Simulation summary

Calculations on monoclinic ordered In0.75Ga0.25P in Pm with HSE06 yield a calculated minimum direct band gap of 1.45 eV, a volumetric mass density of 4.60 g/cc and a ΔE vs. competing phases of 26 meV/atom. As measured, In0.75Ga0.25P (P63mc) has a band gap of 1.6 eV (nanostructure, 10 K, photoluminescence assigned to band-to-band emission).